According to r²SCAN, BaRh2Ge2 [I4/mmm] (remark: metallic, and in good metals electrons carry most of the heat) has an electronic thermal conductivity by Wiedemann Franz at 300 K (PBEsol) of 38 W/(m K), a bulk over shear modulus of 1.64, a longitudinal sound speed of 4.12 km/s, a transverse sound speed of 2.39 km/s, a mean sound speed of 2.65 km/s, a Debye temperature of 284 K and a minimum lattice thermal conductivity of 0.64 W/(m K). According to r²SCAN, Rb4Au3Cd [Pmm2] has a field gradient Vzz (Cd) of 8.83 ×10²¹ V/m² and a field gradient's asymmetry (Cd) of 0.87. According to PET-OMat-S (machine-learned potential), TiNbCN [P21/m] has a bulk modulus of 271 GPa. At the r2SCAN+rVV10 level, a cubic ZrO2(110)/orthorhombic GeSe(100) stack shows a work of separation of 0.83 J/m², a shortest distance across of 1.83 Å and an interface dipole of -1.70 eV. At the r2SCAN+rVV10 level, RbKZn2AsP [P3m1] shows an electron mass (in the ab plane) of 0.12 m_e and an electron mass (along c) of 0.28 m_e. At the r²SCAN level, Rh2NbIn [I4/mmm] shows a mean Bader charge (Rh) of -0.85 e, a mean Bader charge (Nb) of 1.31 e and a mean Bader charge (In) of 0.39 e. At the HSE06 level, the nitrogen-hafnium pair (N_i–Hf_Al) in wurtzite aluminium nitride [P6_3mc] (remark: another spin is within 0.1 eV) shows a net spin moment (charge +2) of 2 μB. At the SevenNet-l3i5 (machine-learned potential) level, Mg4ScAg3 [Im-3m] shows an elastic Debye temperature of 231.7 K. According to DD-RSH-CAM, CsNaHgS2 [I-4m2] has a theoretical smallest direct gap of 2.424 eV. At the LDA level, CeOs4P12 [Im-3] shows an isotropic shear modulus of 128 GPa, an isotropic Young's modulus of 315 GPa, an isotropic Poisson's ratio of 0.234, an elastic constant C11 of 375 GPa, an elastic constant C12 of 108 GPa and an elastic constant C13 of 108 GPa. According to PBE0, the hydrogen-beryllium pair (H_i–Be_Ga) in β-gallia [C2/m] has a transition level above valence band (+1/0) of 0.94 eV. At the HSE06 level, the vacancy-silicon pair (v_Ga–Si_Sb) in zinc-blende gallium(III) antimonide (remark: Si_Sb–v_Ga can rearrange into a lower defect) shows a binding energy (positive if they attract) (Si_Sb(-1) + v_Ga(-1) + h⁺ → Si_Sb–v_Ga(-1)) of -0.05 eV, a binding energy (positive if they attract) (Si_Sb(-1) + v_Ga(-1) → Si_Sb–v_Ga(-2)) of -0.29 eV and a binding energy (positive if they attract) (Si_Sb(-1) + v_Ga(-2) → Si_Sb–v_Ga(-3)) of -0.62 eV. At the r2SCAN shifted to the HSE06 gap level, beta-molybdic oxide shows an onset of direct absorption at 1 per μm of 3.63 eV, a theoretical onset above band gap of 0.58 eV, an onset of direct absorption at 10 per μm of 3.92 eV, a direct absorption at 589 nm of 0.00 per μm and an efficiency of an ideal solar cell 0.5 μm thick by direct absorption of 1.2 %. According to r2SCAN+rVV10 with HSE06 band edges, fluorine substituting for sulfur in BaLaAgSe2S [Cmcm] (in the growth that favours it most) has a formation energy with Fermi level at valence band top (charge +1) of 0.71 eV and a formation energy with Fermi level at valence band top (charge -1) of 4.55 eV. At the r2SCAN with HSE06 band edges level, vanadium substituting for tin in CaSnO3 (calcium tin oxide) [Pnma] shows a zero phonon line (hole capture at charge 0) of 2.77 eV, a relaxation energy (hole capture at charge 0) of 0.84 eV, a mean phonon energy (hole capture at charge 0) of 76 meV, a lower bound on the Huang Rhys factor (hole capture at charge 0) of 11.1, a classical barrier to nonradiative capture (hole capture at charge 0) of 1.11 eV and an emission peak if radiative (hole capture at charge 0) of 1.93 eV. At the r²SCAN level, ZnInGaSe3S [P1] (remark: signs depend on the cell's orientation) shows a second-harmonic coefficient (d14) of 28.9 pm/V, a second-harmonic coefficient (d32) of -3.13 pm/V, a second-harmonic coefficient (d31) of 2.63 pm/V, a second-harmonic coefficient (d12) of 2.54 pm/V, a second-harmonic coefficient (d13) of -2.01 pm/V and a second-harmonic coefficient (d11) of -1.58 pm/V. At the r²SCAN level, Al2MoO6 [P2_1/c] shows a net magnetic moment of 0.00 μB/atom. At the r2SCAN+rVV10 level, BaPtAs2 [P2/m] shows an interband ε2 (3 eV) of 9.3 and an interband ε2 (5 eV) of 9.6. At the r2SCAN+rVV10 with HSE06 band edges level, an Ir(100) contact to monolayer ZrS2 (remark: the sheet didn't stay whole; this method failed a lab check: a barrier's change between two contacts, against spectra) shows an electron barrier of 0.744 eV and a hole barrier of 1.242 eV. According to r²SCAN, Sc4Zn2Al5 [P2/m] has a resistivity times mean free path along worst axis of 18.0 ×10⁻¹⁶ Ω m². At the r2SCAN+rVV10 level, MgZnO2 [P3m1] (3 + 3 superlattice) shows a volume of 11.7 Å³/atom. In experiments on SrO (Fm-3m), the volume is 17.19 Å³/atom (298 K, diffraction). At the r2SCAN+rVV10 level, rock-salt SrO [Fm-3m] shows a volume of 17.1 Å³/atom. According to HSE06+SOC, electrons in the conduction band of C2H3KS3 [P2_1/c] has a highest power factor over relaxation time (300 K) of 11 ×10¹⁰ W/(m K² s), a highest power factor over relaxation time (600 K) of 14 ×10¹⁰ W/(m K² s) and a highest power factor over relaxation time (900 K) of 15 ×10¹⁰ W/(m K² s). At the HSE06 level, K3FeIn2O6 [C2/m] shows a theoretical least direct gap of 3.63 eV. At the r²SCAN level, Ag2Au8Sb [P4/mmm] shows a states at the Fermi level of 0.33 per eV per atom. According to r²SCAN, BiScOsO6 [P-31c] has a resistivity times mean free path along worst axis of 44.2 ×10⁻¹⁶ Ω m² and a spin polarisation of current of 100 %. At the r2SCAN+SOC level, p-type carriers in tetradymite-type Bi2Te2Se (remark: The undoped crystal's own electrons and holes change the coefficient by 10 μV/K or more up to 10¹⁸ per cm³ at 300 K, up to 10¹⁹ at 600 K and up to 10²⁰ at 900 K, and the second set's often at heavier doping and lower temperature too. Those values, of which some even have their sign reversed, hang on the gap, and on giving electrons and holes the same relaxation time. r2SCAN usually makes a gap too narrow. HSE06 gives these bands a gap of 0.27 eV) shows a Seebeck coefficient at 600 K (doping 1e+18 per cm³) of 11 μV/K, a Seebeck coefficient at 600 K (doping 1e+19 per cm³) of 212 μV/K, a Seebeck coefficient at 600 K (doping 1e+20 per cm³) of 218 μV/K and a Seebeck coefficient at 600 K (doping 1e+21 per cm³) of 79 μV/K. According to r2SCAN+U, Cr(Se2O5)(HSeO3) [P2_1/c] has an energy above hull of 0.0 meV/atom and a density of 3.91 g/cm³. According to r2SCAN with HSE06 band edges, scandium substituting for calcium in CaF2 (calcium difluoride) [Pnma] has an emission width at 300 K (hole capture at charge 0) of 0.85 eV. At the r2SCAN+U shifted to the HSE06 gap level, Pb2CrUO6 [C2/m] shows a refractive index at long wavelengths of 2.45, an electronic permittivity of 5.98, a refractive index at 589 nm of 2.55, a birefringence at long wavelengths of 0.052, a birefringence at 589 nm of 0.065 and a Abbe number of 18. According to r²SCAN, the (10-10) surface of Co2Ga2Ge [P-3m1] (half a layer of Ge termination above CoGa) has a surface energy of 1.54 J/m2. At the r²SCAN level, Sc6Ge2SiTe3 [C2/m] shows an absorption of a small sphere in water (400 to 700 nm) of 14 μm²/μm³ and an absorption of a small sphere in water (700 to 1350 nm) of 4.7 μm²/μm³.